Formula & Symmetry & System & experimental value & Functional & Remark & Result \\
\hline
sulvanite-type copper tantalum telluride & - & mobile electrons & - & r²SCAN+SOC & The undoped crystal's own electrons and holes change the coefficient by 10 μV/K or more up to 10¹⁸ per cm³ at 900 K, and the second set's often at heavier doping and lower temperature too. Those values hang on the gap, and on giving electrons and holes the same relaxation time. r2SCAN usually makes a gap too narrow. HSE06 gives these bands a gap of 1.58 eV & peak thermoelectric power factor per relaxation time at 300 K 14 ×10¹⁰ W/(m K² s); peak thermoelectric power factor per relaxation time at 600 K 28 ×10¹⁰ W/(m K² s); peak thermoelectric power factor per relaxation time at 900 K 37 ×10¹⁰ W/(m K² s) \\
vanadium trichloride (VCl3) & P-1, no. 2 & - & - & r²SCAN+U+rVV10 & - & mean Bader effective charge QB of V 1.77 e; mean Bader effective charge QB of Cl -0.59 e \\
alacranite (As8S9) & - & interstitial hydrogen atom & - & r²SCAN+rVV10, against HSE06's band edges & - & depth of the defect's deepest level from the nearer band edge 0.96 eV; depth of the donor charge transition level from the CBM 0.96 eV; acceptor ionization energy 1.44 eV; ΔE_form(H_i, q = +1) at the VBM 0.20 eV \\
LiMgAuS2 & Pccm, no. 49 & - & - & r²SCAN & - & average volume of lithium atoms by Bader partitioning 3.9 Å³; average volume of magnesium atoms by Bader partitioning 6.3 Å³; average volume of gold atoms by Bader partitioning 27.4 Å³; average volume of sulfur atoms by Bader partitioning 31.4 Å³ \\
AgMgNiCl6 & C2/c, no. 15 & - & - & r²SCAN+U & - & N(EF) 0.080 per eV per atom \\
Y4ZnAl3 & P4/mmm & - & - & HISS & - & average DOS within approximately ±0.2 eV of the Fermi level 0.341 states/eV per atom \\
C18H34CoN4O14 & P-1, no. 2 & - & - & r²SCAN+rVV10 & - & elastic constant C11 22.3 GPa; elastic constant C12 10.4 GPa; elastic constant C13 10.9 GPa; elastic constant C22 43.5 GPa; elastic constant C23 16.1 GPa; elastic constant C33 32.1 GPa \\
ScNiPdAl & F-43m & - & - & r²SCAN & - & shear modulus 50.9 GPa; modulus of elasticity 137 GPa; Poisson's ratio 0.34; density 6.64 g/cm³; inverse volume compressibility 143 GPa; universal anisotropy 0.36 \\
NiAl8 & I4/mmm, no. 139 & - & - & r²SCAN & - & absorptive part of the interband relative permittivity at 3 eV 18; absorptive part of the interband relative permittivity at 5 eV 3.8 \\
SO2 & P21 & at 1.5 GPa & - & rVV10 & - & calculated E_gap 1.96 eV \\
Cs3Mo2N5 & R-3c, no. 167 & temperature: 300 & - & Boltzmann equation in PET-MAD, on a structure that the potential relaxed and DFT didn't & - & MLIP-BTE fraction of phonon thermal conductivity arising from intermode tunneling at 300 K 50.98 %; MLIP-BTE ratio of four-phonon to total scattering for heat-conducting modes at T = 300 K 16.9 %; phonon MFP at 50% of cumulative κL at 300 K from the Boltzmann transport equation with an MLIP 1.6 nm; lattice thermal conductivity along the a axis at 300 K from the Boltzmann transport equation with a machine learning interatomic potential 0.62 W m-1 K-1; lattice thermal conductivity along the b axis at 300 K from the Boltzmann transport equation with a machine-learning potential 0.62 W m-1 K-1; κL,c(300 K) from MLIP + phonon BTE 1.21 W m-1 K-1 \\
Cd3Te2S & P3m1, no. 156 & - & - & derived from AMSET without the carriers' screening of phonons (r²SCAN's bands fitted to HSE06's, with spin-orbit coupling), and from the phonons' Boltzmann equation (r²SCAN+rVV10) & - & maximum n-type thermoelectric figure of merit at 900 K (κL scaled from 300 K) 0.42 \\
Cs2ThBr6 & P-3m1, no. 164 & - & - & PET-OMat-S (machine-learned potential) & - & B0 7 GPa \\
Li5ReO6 & C2/m, no. 12 & - & - & HSE & - & calculated smallest valence-to-conduction band separation at the same k-point 3.72 eV; bandgap calculated with spin–orbit coupling (SOC) 3.54 eV; calculated spin-orbit-corrected direct band-gap energy 3.63 eV \\
Ca2Pd4GaGe3 & P-4m2, no. 115 & - & - & r²SCAN & - & absorptive part of the interband relative permittivity at 0.5 eV 82; absorptive part of the interband relative permittivity at 0.75 eV 54; absorptive part of the interband relative permittivity at 1 eV 30; absorptive part of the interband relative permittivity at 1.25 eV 24; absorptive part of the interband relative permittivity at 1.5 eV 18; absorptive part of the interband relative permittivity at 2 eV 11 \\
NaSr3TaS6 & R-3c, no. 167 & - & - & r²SCAN & - & basal-plane hole effective mass 3.0 m₀; m*h,∥c 2.5 m₀ \\
SrLaGa4 & P6/mmm, no. 191 & - & - & r²SCAN & - & shear modulus 46.3 GPa; modulus of elasticity 110 GPa; Poisson's ratio 0.19; density 5.64 g/cm³; inverse volume compressibility 56.8 GPa; universal anisotropy 0.34 \\
rhombohedral dibismuth tritelluride & - & - & bulk modulus = 37.4 GPa (at room temperature) & r²SCAN0 & - & B0 21 GPa \\
K2Ag4S3 & C2/m, no. 12 & - & - & r²SCAN shifted to the HSE06 gap & - & refractive index along a* (λ = 589 nm) 2.62; refractive index nb at 589 nm 2.64; refractive index along the c axis at 589 nm 2.89 \\
Sn3GeTe4 & R3m & electrons & - & r²SCAN+SOC & The undoped crystal's own electrons and holes change the coefficient by 10 μV/K or more up to 10¹⁸ per cm³ at 300 K, up to 10¹⁹ at 600 K and up to 10²⁰ at 900 K, and the second set's often at heavier doping and lower temperature too. Those values, of which some even have their sign reversed, hang on the gap, and on giving electrons and holes the same relaxation time. r2SCAN usually makes a gap too narrow. HSE06 gives these bands a gap of 0.17 eV & peak thermoelectric power factor per relaxation time at 300 K for a thermopower magnitude of 100 μV/K or more 6.0 ×10¹⁰ W/(m K² s) \\
C4H7ON & P-1 & - & - & r²SCAN+rVV10 & - & isochoric specific heat capacity (298 K) 1.20 J/(g K) \\
Bi3Zn2Ta3O14 & R-3m, no. 166 & - & - & r²SCAN & - & electron eff. mass (ab plane) 0.74 m₀; me* along c 0.33 m₀ \\
SrCa2LaNiFeNb2O12 & Cc, no. 9 & - & - & r²SCAN & - & largest altermagnetic band splitting 0.19 eV; mean altermagnetic band splitting 0.024 eV; energy by which the lowest altermagnetic ordering is favored over its best non-AM competitor 10.4 meV per magnetic atom \\
CsNi8Si8 & P4/m, no. 83 & - & - & r²SCAN & - & density 5.12 g/cm³; E_coh 4.66 eV per atom; DOS at the Fermi level 0.22 per eV per atom \\